Compound & Space group & Case & Method & Remark & Computed band gap [eV] & experimental value \\
\hline
GeAs4Se8 & F-43m & - & DFT-HSE06 & - & 0.89 & - \\
Lu12Zr11PO41N & P1 & - & DFT-HSE06 & - & 4.82 & - \\
potassium tin antimonide (KSnSb) & R3m & - & DFT-HSE06 & - & 0.83 & KSnSb (P63mc): optical gap = 0.54 eV (from a Tauc plot for an indirect gap, at an unstated temperature, by diffuse reflectance) \\
CsYHgSe3 & Cmcm & -0.75% uniaxial strain along [010] & M08-HX & - & 4.64 & unstrained CsYHgSe3 (orthorhombic, Cmcm): band gap = 2.54 eV (single crystal, (001) face, measured on (001) crystal face) \\
Cd6S5Se & P31m & - & DFT-HSE06 & - & 2.09 & - \\
strontium cadmium manganese fluoride (SrCd2MnF8) & I-4 & - & DFT-HSE06 & - & 4.31 & - \\
gadolinium mercury oxide (Gd2HgO4) & C2/m & - & DFT-HSE06 & - & 3.71 & - \\
PaIBr3 & C2/m & - & DFT-HSE06 & - & 2.72 & - \\
CsRbZn2SbP & P-3m1 & - & HSEsol & - & 0.43 & - \\
In2Ga3P4As & Cm & +2% [100] uniaxial strain & DFT-HSE06 & - & 1.54 & - \\
bismuth(III) sulfide & C2/c & - & HSE06+D3(BJ) & - & 1.58 & Bi2S3 (orthorhombic, Pnma): band gap = 1.25 eV \\
Sr-Hf-Pt compound SrHfPt2 & P4/mmm & - & HISS & - & 0.00 & - \\
Mg2TiTa2N6 & C2/m & - & DFT-HSE06 & - & 1.70 & - \\
tantalum aluminum nitride (TaAlN2) & P3m1 & (11-20) slab, d_slab = 6.2 Å & HSEsol & - & 1.03 & - \\
Na2Hg(SO4)2 & C2/c & - & DFT-HSE06 & - & 4.25 & - \\
Cs3RuOF5 & I4mm & - & DFT-HSE06 & - & 3.28 & - \\
Cd2Zr3O8 & C2/m & - & DFT-HSE06 & - & 4.81 & - \\
Hg3SSe2 & P3m1 & +2% uniaxial strain along [0001] & LAK & - & 0.00 & - \\
PbAuCl3 & P21/c & - & r2SCAN+rVV10 & - & 2.94 & - \\
Ba4SbBr5 & C2/m & - & GLLB-SC & - & 3.53 & - \\
SrZn2F6 & C2/m & -2.4% biaxial strain in the (001) plane & DFT-HSE06 & - & 7.00 & - \\
Fe-Co compound FeCo2 & P-1 & - & DFT-HSE06 & - & 0.00 & - \\
Ba-Sr-Ca compound Ba7Sr4Ca & P-3m1 & (10-10) slab, d_slab = 5.8 Å & DFT-r2SCAN & - & 0.00 & - \\
AgCuPtO4 & C2/m & - & DFT-HSE06 & - & 0.78 & - \\
Au2BrI & P42cm & - & HSE06+D3(BJ) & doubtful: it relaxed to a cell whose proportions differ from the given one's by over 8% & 2.40 & - \\
cesium platinum uranium telluride (CsPtUTe3) & Cmcm & - & DFT-HSE06 & - & 0.00 & - \\
sodium silver nickel fluoride (NaAg2NiF6) & P21/c & - & DFT-HSE06 & - & 0.00 & - \\
calcium metaborate-IV & - & - & DFT-r2SCAN & - & 6.84 & - \\
cadmium manganese tin oxide (CdMnSn2O6) & R3 & - & DFT-HSE06 & - & 1.92 & - \\
ferroelectric lithium tantalate & - & +3% uniaxial deformation along [0001], cell otherwise fixed & DFT-HSE06 & - & 4.83 & unstrained LiTaO3 (R3c): band gap = 4.7 eV \\
AcBiPa2O8 & Pmmm & - & DFT-HSE06 & - & 3.20 & - \\
VInF3 & C2/m & (110) surface, 11.1 Å film & HSEsol & - & 0.00 & - \\